Calculated properties

Q: What does r²SCAN+rVV10 give for C3H6KO7P (P212121)?
A: The CBM effective mass is 26.00 m_0.

Q: What does r2SCAN meta-GGA give for MnGa (Cmcm) (strained +1.2% in shear between [100] and [010])?
A: The lowest zone-center optical phonon frequency (negative if imaginary) is 78.80 cm-1.

Task: estimate the r²SCAN with HSE06 band edges result for a C_{N} center in ordered ZnSn0.5Si0.5N2 (Pmn21) (4b site (0.22, 0.82, 0.89)).
Answer: (0/−) thermodynamic transition level above the valence band edge 1.26 eV and (0/−) thermodynamic transition level below the conduction band edge 1.29 eV

Q: What does r2SCAN meta-GGA give for Nb2Ni2Rh (P4/mbm) (remark: metallic, and in good metals electrons carry most of the heat)?
A: The ratio of bulk modulus to shear modulus is 2.27, the longitudinal acoustic velocity is 6.22 km/s, the transverse acoustic velocity is 3.28 km/s, the average elastic wave velocity v_m is 3.67 km/s, the Debye temperature is 452 K and the κ_L,min is 1.2 W/m-K.

Q: What does r2SCAN meta-GGA give for ScCo2NiC (P4/mmm)?
A: The magnitude of e²qQ/h at the Co site is 44.5 MHz, the highest NQR transition frequency for Co is 9.40 MHz, the main component V_zz of the EFG tensor at Ni is -1.42 ×10²¹ V/m², the η_Q(Ni) is 0.00, the magnitude of e²qQ/h at the Ni site is 5.56 MHz and the highest NQR transition frequency for Ni is 2.78 MHz.

Task: estimate the r2SCAN meta-GGA result for Ta2WMo3 (Cmmm).
Answer: number of electrons in occupied 5d states per Ta atom 3.9, Ta 5d-band center vs. E_F (occupied states) -2.28 eV, number of electrons in occupied 5d states per W atom 4.8, W 5d-band center vs. E_F (occupied states) -2.62 eV, number of electrons in occupied 4d states per Mo atom 5.3 and Mo 4d-band center vs. E_F (occupied states) -2.32 eV

Task: estimate the GGA-PBEsol result for ZrPtNiGa (P-6m2) (remark: without LO-TO splitting).
Answer: maximum zone-center phonon frequency (no LO-TO splitting) 236 cm-1

Q: What does GGA-PBEsol give for ScBiO3 (P-1)?
A: The mean atomic volume is 14.3 Å³ per atom.
In experiments on ScBiO3 (C2), the volume is 13.73 Å³/atom (diffraction).

Q: What does r2SCAN meta-GGA give for LuZn12 (I4/mmm)?
A: The shear elastic modulus is 60.8 GPa, the elastic modulus is 151 GPa, the Poisson's coefficient ν is 0.24, the density is 8.24 g cm⁻³, the bulk modulus is 96.6 GPa and the universal anisotropy index (5G_V/G_R + K_V/K_R − 6) is 0.18.

Task: estimate the r²SCAN+rVV10 result for Si3Ge (110) [diamond structure (100)] with a Zr (0001) overlayer.
Answer: closest atomic contact across the interface 2.56 Å and interface dipole potential step ΔV -0.288 eV

Task: estimate the r2SCAN meta-GGA result for Sr3Ca12Al (P4/mmm).
Answer: DOS at E_F 0.92 per eV per atom

Task: estimate the r2SCAN meta-GGA result for Fe14RhIr (P4/mmm).
Answer: average atomic basin volume of iron from Bader analysis 11.4 Å^3, average atomic basin volume of rhodium from Bader analysis 16.4 Å^3 and average atomic basin volume of iridium from Bader analysis 18.6 Å^3